{"compound": "La2O2Se", "space_group": "I4/mmm", "method": "r2SCAN meta-GGA", "volume [Å³ per atom]": 20.7, "observed": "La2O2Se (P-3m1): volume = 20.44 Å³/atom (diffraction)"}